First-principles data

ordered TiWGe0.5Si0.5 (P4mm) / r2SCAN / D_calc: 9.847 g/cm^3 / mean nearest-neighbor separation: 2.582 Å / unit-cell parameter a: 3.691 Å / c-axis lattice parameter: 6.984 Å / average distance from the W site to its 8 nearest neighbors: 2.647 Å
Fr3HSe2O8 (Cm) / r2SCAN / closest H–O contact distance: 1.05 Å / closest Se–O contact distance: 1.62 Å / closest Fr–O contact distance: 3.16 Å
Pt4Pd7Ru (P-3m1) / r2SCAN / N_4d(EF) of Ru in states/(eV·Ru atom): 1.41 / N_4d(EF) of Pd in states/(eV·Pd atom): 1.40 / N_5d(EF) of Pt in states/(eV·Pt atom): 1.34
Zr2Ca2S3O3 (Fmm2) / LDA / calculated Eg^dir: 1.178 eV
zinc-blende indium(III) phosphide, O_P–Si_In / HSE06 / magnetic moment (q = +2): 0 μB / magnetic moment (q = 0): 0 μB
ordered Zr2BiAs0.5P0.5 (P-3m1) / r2SCAN / rigidity modulus: 61.8 GPa / Young's modulus E: 156 GPa / negative ratio of transverse to axial strain: 0.26 / D_calc: 8.18 g/cm^3 / bulk modulus B: 109 GPa / universal anisotropy index A^U: 0.81
CaBiVO5 (P-1) / r2SCAN / volume: 15 Å^3/atom; vs lab value: CaBiVO5 (Pbca): volume 14.78 Å³/atom (diffraction)
Bi2Se3 (bismuth triselenide) (C2/m), ISPIN = 1 / r2SCAN+D4 / ΔHf: -0.3 eV per atom; vs lab value: Bi2Se3 (R-3m): formation enthalpy -33.5 kcal/mol (298 K, high-temperature calorimetry)
Au2TlRbSe2 (Amm2) / r2SCAN+rVV10 / B/G ratio: 3.47 / longitudinal wave velocity: 1.84 km s⁻¹ / shear sound velocity: 0.84 km s⁻¹ / average sound velocity: 0.95 km s⁻¹ / Debye temperature (ΘD): 91 K / amorphous limit of the lattice thermal conductivity: 0.20 W/m·K
Ga2In5P5As2 (R3m), (0001) plane strained biaxially by +1.5% / r2SCAN / lowest zone-centre optic mode frequency (negative when imaginary): 31.30 cm^-1
Cu3Co3La3Ca2Li (C2) / PBEsol / average DOS within approximately ±0.4 eV of the Fermi level: 0.690 states/eV per atom / polycrystalline shear modulus in the Voigt-Reuss-Hill approximation: 19.99 GPa / aggregate Young's modulus Y (VRH): 52.61 GPa / largest normal-mode wavenumber at the simulation cell's Brillouin-zone center: 313.2 cm^-1 / energy relative to the composition-weighted average of CaLaCoCu and LiLaCoCu in their Amm2 forms: 12.75 meV atom⁻¹ / Poisson's ratio (Hill): 0.316
GaZnAu (F-43m) / r2SCAN / ΔHf: -0.2 eV per atom
InPt2Zr2 (P42/mnm) / r2SCAN / spectral reflectance R(λ) at 450 nm: 52 % / spectral reflectance R(λ) at 550 nm: 53 % / spectral reflectance R(λ) at 633 nm: 51 % / spectral reflectance R(λ) at 650 nm: 51 %
HfLaSbO6 (P312), (11-20) plane strained biaxially by -1% / r2SCAN / unit-cell parameter a: 5.355 Å / c-axis lattice parameter: 5.096 Å / D_calc: 6.956 g/cm^3 / mean nearest-neighbor separation: 2.050 Å / minimum distance from Sb to its nearest neighbors: 1.987 Å / largest Sb–ligand distance in the first coordination shell: 1.995 Å
Ir2ZnSr6O12 (C2/m) / r2SCAN / rigidity modulus: 63.5 GPa / Young's modulus E: 163 GPa / negative ratio of transverse to axial strain: 0.28 / D_calc: 6.63 g/cm^3 / bulk modulus B: 126 GPa / universal anisotropy index A^U: 0.10
ZnCN2 (zinc carbodiimide) (I-42d), N_Zn / r2SCAN with HSE06 band edges / (0/1-) level relative to the valence band maximum: 1.63 eV / (0/1-) level's depth below the conduction band minimum: 3.27 eV
orthorhombic trinickel boride (001) on top of monoclinic HgCdO2(100) / r2SCAN+rVV10 / minimum distance across the interface d_min: 1.30 Å / interface dipole potential step ΔV: 0.10 eV
OsCl2F2 (Cmmm) / r2SCAN+rVV10 / elastic constant C11: 25.5 GPa / elastic constant C12: 15.4 GPa / elastic constant C13: 15.3 GPa / elastic constant C22: 30.9 GPa / elastic constant C23: 21.4 GPa / elastic constant C33: 147 GPa
Zn6Cu3La2 (P-62m) / r2SCAN / occupation n_5d per La atom: 2.7 / centroid of the occupied La 5d PDOS (EF = 0): -2.18 eV / occupation n_4f per La atom: 0.2 / centroid of the occupied La 4f PDOS (EF = 0): -1.58 eV / occupation n_3d per Cu atom: 9.8 / centroid of the occupied Cu 3d PDOS (EF = 0): -3.24 eV
Ir5Ni4Ta4 (I4/m) / r2SCAN / worst-axis ρ0λ: 32.9 ×10⁻¹⁶ Ω m² / charge-current spin polarization Pj: -8 %
CdIrCa2N (P4/mmm) / r2SCAN / EFG Vzz (Ca): -3.17 ×10²¹ V/m² / asymmetry parameter of the electric field gradient at Ca: 0.91 / Ca quadrupolar coupling constant CQ (absolute value): 3.13 MHz / max. NQR freq. (Ca): 0.611 MHz / EFG Vzz (Cd): -10.4 ×10²¹ V/m² / asymmetry parameter of the electric field gradient at Cd: 0.00
MnSiTe3 (R-3) / r2SCAN+rVV10 / elastic constant C15: -2.1 GPa
fergusonite yttrium orthoniobate (C2/c), H_i / r2SCAN with HSE06 band edges (remark: further charges may be stable) / E_ZPL (hole capture, initial charge -1): 3.78 eV / Franck-Condon shift dFC for capture of a hole by a center of charge -1: 2.45 eV / Eem (radiative h⁺ capture, initial charge -1): 1.33 eV / full width at half maximum of the emission band at 300 K for hole capture at charge -1: 0.94 eV
Au2SrBa2 (P4/mbm) / r2SCAN / elastic constant C11: 36.9 GPa / elastic constant C12: 19.7 GPa / elastic constant C13: 22.8 GPa / elastic constant C33: 43.0 GPa / elastic constant C44: 14.2 GPa / elastic constant C66: 11.6 GPa